Computed values

Within r2SCAN, tetragonal protactinium ruthenium silicide (PaRu2Si2) (I4/mmm, no. 139) is found to have a volume of 16.4 Å³/atom. Within r2SCAN+rVV10, trigonal CsGeIBr2 (P31, no. 144) is found to have a volume of 37.5 Å³/atom. Within r2SCAN, trigonal strontium gallium germanide (SrGa2Ge2) (P-3m1, no. 164) is found to have a volume of 23.2 Å³/atom. Within r2SCAN+rVV10, BaMnO2 (P4/mmm) is found to have a volume of 15.1 Å³/atom. monoclinic (C4H8Se2)(C2I2) (C2/m, no. 12) was studied in r2SCAN+D4, where its volume equals 16.0 Å³/atom. When CsF (Fm-3m) at ambient pressure is measured, the volume is 27.11 Å³/atom (diffraction). rock-salt caesium fluoride (P = 2 GPa) was studied in PBEsol, where its volume equals 24.8 Å³/atom. When unstrained SiO2 (P3221) is measured, the volume is 12.55 Å³/atom (diffraction). Within BKS (force field), β-cristobalite silicon(IV) oxide (I-42d, no. 122) ((001) plane strained biaxially by -3%) is found to have a volume of 16.0 Å³/atom. In the lab, SrFCl (P4/nmm) shows a volume of 19.74 Å³/atom (diffraction). Within PET-OMAD-S+D3(BJ) (machine-learned potential), matlockite-type SrFCl is found to have a volume of 18.6 Å³/atom.